DFT results

With r²SCAN on a learned potential's paths, we obtain for vanadium vacancy migration in Si1 V5 [Cmmm, No. 65] (path: the easiest that leads in all three directions) a migration energy for three-dimensional diffusion of 1.73 eV.

With r2SCAN, we obtain for a scandium–lanthanum defect pair (ScHf–LaHf) in polar orthorhombic HfO2 [Pca21, No. 29] (remark: the host may rearrange around La_Hf–Sc_Hf(+2); the host may rearrange around La_Hf–Sc_Hf(+1)) a (2+/+) thermodynamic transition level above the valence band edge of -0.17 eV.

Calculations on As2 La2 Mn1 O2 Zn1 [P-4m2, No. 115] (at T = 300 K) with r2SCAN yield a lattice thermal conductivity along the a axis of 9.5 W m⁻¹ K⁻¹, a b-axis lattice thermal conductivity of 9.5 W m⁻¹ K⁻¹ and a lattice thermal conductivity along the c axis of 4.1 W m⁻¹ K⁻¹.

Calculations on AlPSe4 [C2/c] with r²SCAN+rVV10 and r²SCAN yield an electron Fröhlich coupling constant of 0.571, an e⁻ polaron binding energy of 26 meV, an electron effective mass including polaronic renormalisation of 0.86 m_e, a Fröhlich electron-phonon coupling parameter for holes of 0.830, an Eb (hole polaron) of 37 meV and a polaron-renormalised hole mass of 2.1 m_e.

Calculations on Cs2 Si4 Sr1 [P213, No. 198] with r2SCAN yield a heat of formation of -0.2 eV atom⁻¹.

Calculations on Fe4 Mn1 N5 [R3m, No. 160] with r²SCAN+DMFT at 600 K, paramagnetic yield an energy gap from paramagnetic DMFT of 0.0 eV.

With the RPA on the bulk modulus (on r²SCAN's orbitals), we obtain for Sc3GeS2 [Immm] a bulk modulus in the random-phase approximation of 96.3 GPa.

With r2SCAN, we obtain for Y5Cu2Sn [I4/mcm] a V/N of 25 Å^3/atom.

With r2SCAN, we obtain for In1 Na1 Te2 [R-3m, No. 166] a V/N of 30 Å^3/atom. Experimentally, In1 Na1 Te2 (I4/mcm) has a volume of 31.53 Å³/atom (diffraction).

Calculations on the (110) surface plane of Ag2 Ba1 Se2 Si1 Te2 [Fmm2, No. 42] (7.3 Å thick film) with PBEsol yield a theoretical bandgap of 1.5 eV.

With r²SCAN+rVV10, we obtain for a-Ge–Sb–Se (22 at.% Ge, 39 at.% Sb and 39 at.% Se) (remark: a learned potential made the glass) a constant-volume specific heat (harmonic approximation, 100 K) of 0.198 kJ/(kg K), a constant-volume specific heat (harmonic approximation, 150 K) of 0.229 kJ/(kg K), a constant-volume specific heat (harmonic approximation, 200 K) of 0.243 kJ/(kg K), a constant-volume specific heat (harmonic approximation, 250 K) of 0.250 kJ/(kg K), a constant-volume specific heat (harmonic approximation, 300 K) of 0.255 kJ/(kg K) and a constant-volume specific heat (harmonic approximation, 400 K) of 0.259 kJ/(kg K).

Calculations on MgCN2(11-20) [R-3m] covered by Zn2V2O7(110) [C2/m] with r²SCAN+rVV10 yield a work of separation (WoS) of 1.20 J/m2, a shortest interatomic distance across the interface of 1.96 Å and an interface dipole of 0.758 eV.

Calculations on tetragonal SrHfO3 [I4/mcm, No. 140] (-0.75% equibiaxial strain in (110)) with HSE06 yield a theoretical smallest valence-to-conduction band gap at the same k-point of 5.730 eV. Measurements on SrHfO3 (Pnma) find a band gap of 6.1 eV (film, spectroscopic ellipsometry).

Calculations on N3 Na2 Re1 [Cmc21, No. 36] with r2SCAN yield a theoretical minimum vertical gap between the valence and conduction bands of 2.05 eV and a theoretical band-gap energy (incl. SOC) of 1.80 eV.

Calculations on SrRh2InGe [P4/nmm] with r2SCAN yield a Rh 4d PDOS per atom integrated over occupied states of 8.6, a Rh 4d-band center vs. EF (occupied states) of -2.47 eV, an In 5s PDOS per atom integrated over occupied states of 1.2, an In 5s-band center vs. EF (occupied states) of -6.03 eV, an In 5p PDOS per atom integrated over occupied states of 2.1 and an In 5p-band center vs. EF (occupied states) of -3.21 eV.

Calculations on the (012) surface of Ca2FeIrO6 [P21/c] with r2SCAN (remark: may be polar) yield a γ_surf of 1.4 J/m2.